MoRu3 (space group P-6m2), (10-10) surface
functional: DFT (LDA)
surface energy γ: 3.17 J/m2

orthorhombic LaMg4Ni (space group Pmma, no. 51)
functional: DFT-r2SCAN
occupation n_5d per La atom: 2.9
La 5d-band center vs. EF (occupied states): -1.44 eV
occupation n_4f per La atom: 0.1
La 4f-band center vs. EF (occupied states): -1.18 eV
occupation n_3d per Ni atom: 9.1
Ni 3d-band center vs. EF (occupied states): -1.71 eV

Zr4AsTe5 (space group P3m1)
functional: r2SCAN+rVV10
K0: 40 GPa

rhombohedral MgHfN2 (space group R-3m, no. 166)
functional: r2SCAN shifted to the HSE06 gap
calculated energy difference ΔE (absorption onset minus band gap): 1.28 eV
direct absorption edge (α = 10 μm⁻¹): 3.52 eV
direct contribution to the absorption coefficient at 589 nm: 0.00 per μm
ideal solar cell efficiency for a 0.5 μm thick absorber with direct absorption only: 0.8 %

HgTe (space group P3221)
functional: optB88-vdW
remark: without LO-TO splitting
top zone-centre optical mode: 156 cm-1
measured: HgTe (zinc blende, F-43m): highest zone-centre phonon 116 cm⁻¹ (film, 1.5 K, resonant Raman scattering)

SmSI (space group R-3m)
functional: r2SCAN+rVV10
electron effective mass for density of states calculations: 3.9 m_0
effective density of states in the conduction band at 300 K: 2e+20 cm⁻³
energy separation between the two lowest conduction bands: 0.65 eV
hole effective mass mh*: 0.89 m_0
valence-band density-of-states effective mass: 0.90 m_0
NV (300 K): 2.1e+19 cm⁻³

cubic C (space group Fd-3m, no. 227), Al_C–O_C center
functional: DFT-HSE06
remark: shallow levels aren't counted
max. stable charge state: 1 e
min. stable charge state: -2 e

tetragonal NiMnTeO6 (space group P42nm, no. 102)
functional: r2SCAN+U
remark: without LO-TO splitting
top zone-centre optical mode: 760 cm-1

KLa2CuS4 (space group Cmcm)
functional: r2SCAN+rVV10
bulk-to-shear modulus ratio: 1.94
longitudinal wave speed cL: 4.55 km/s
shear sound velocity: 2.51 km/s
vm: 2.80 km/s
characteristic Debye temperature Θ: 283 K
minimum lattice contribution to the thermal conductivity: 0.61 W/(m·K)

monoclinic Mg(NH3)2Cl2 (space group C2/m, no. 12), O_Cl
functional: r2SCAN+rVV10 with HSE06 band edges
remark: The perfect crystal gains by a distortion that a defect or a carrier set off in another calculation, so it is probably unstable at 0 K, and these numbers are for the undistorted form
E(+/0) - E_VBM: 1.29 eV
E_CBM - E(+/0): 5.08 eV
E(0/-) - E_VBM: 2.69 eV
E_CBM - E(0/-): 3.68 eV

Ti2O(PO4)2 (space group P-1), at 600 K
functional: DFT-r2SCAN
CV/V: 2.34 MJ/(m³ K)

monoclinic Li2Ba2ZrS5 (space group C2/m, no. 12), (001) biaxial strain, ε∥ = +1%, ε⊥ = 0
functional: WC
total energy per atom referenced to zero strain: 1.777 meV/atom
⟨σ∥⟩ (tension positive): 1.223 GPa

rhombohedral Pu2Br4Cl (space group R-3m, no. 166)
functional: DFT-HSE06
calculated Eg (one spin channel): 5.45 eV

monoclinic LaY2F3At6 (space group Cm, no. 8)
functional: HSE06+D3(BJ)
remark: doubtful
electron band mass: 0.46 m_0

NbNiTe5 (space group Cmcm)
functional: r2SCAN+rVV10
basal spacing of the crystal: 6.69 angstrom
d_min (interlayer, atom to atom): 3.91 angstrom

Zn2P4O12·8H2O (space group P-1)
functional: DFT-r2SCAN
pressure derivative of the band gap: 32.8 meV/GPa
calculated bandgap volume deformation potential αV: -1.21 eV
calculated dE_g^dir/d ln V: -1.20 eV
bulk modulus: 36.7 GPa

YPtAs (space group P63mc)
functional: MACE-MPA-0 (machine-learned potential)
arithmetic mean of the Voigt and Reuss shear moduli: 37.86 GPa
aggregate Young's modulus Y (VRH): 102.2 GPa
C11: 216.7 GPa
C12: 138.9 GPa
C13: 77.06 GPa
C33: 108.6 GPa

KMoSbO5 (space group P21/c)
functional: DFT-r2SCAN
per-axis rms displacement of K atoms from equilibrium at 298 K: 0.144 angstrom
per-axis rms displacement of Mo atoms from equilibrium at 298 K: 0.108 angstrom
per-axis rms displacement of Sb atoms from equilibrium at 298 K: 0.106 angstrom
per-axis rms displacement of O atoms from equilibrium at 298 K: 0.148 angstrom

tetragonal Sr2OTe (space group P4/nmm, no. 129), at a temperature of 600 K
functional: r2SCAN+rVV10
cubic-to-harmonic force ratio in percent at classical thermal displacements: 26
Γ_4ph as a percentage of Γ_total for heat-carrying phonons: 22
percentage contribution of tunneling to thermal conductivity: 9

monoclinic Mg2Al2Ti5O15 (space group C2/m, no. 12)
functional: DFT-r2SCAN
K0: 182 GPa

NaCuSc2Se4 (space group Cmcm)
functional: DFT-r2SCAN
unsigned quadrupole coupling constant (QCC) of Cu: 14.6 MHz
highest ν_NQR(Cu): 7.77 MHz
EFG Vzz (Sc): 0.59 ×10²¹ V/m²
scandium electric field gradient (EFG) asymmetry parameter: 0.72
unsigned quadrupole coupling constant (QCC) of Sc: 3.14 MHz
highest ν_NQR(Sc): 0.637 MHz

MnTaO4 (space group C2/m)
functional: r2SCAN+U
electron effective mass for density of states calculations: 4.8 m_0
effective density of states in the conduction band at 300 K: 2.7e+20 cm⁻³
gap to the next-higher conduction band in the same spin channel: 1.71 eV
hole effective mass mh*: 9.2 m_0
valence-band density-of-states effective mass: 14 m_0
NV (300 K): 1.3e+21 cm⁻³

cubic ZnTe (space group F-43m, no. 216), Zn_i
functional: r2SCAN+rVV10 with HSE06 band edges
spectral width of the emission at T = 300 K (h⁺ capture, initial q = 0): 0.23 eV

interface of AlAs with GaP0.125As0.875 on GaAs(001)
functional: HSE06+SOC
conduction-band offset (GaP0.125As0.875 minus AlAs): -0.017 eV
valence-band offset (AlAs minus GaP0.125As0.875): -0.554 eV
calculated energy gap of AlAs: 1.971 eV
calculated energy gap of GaP0.125As0.875: 1.401 eV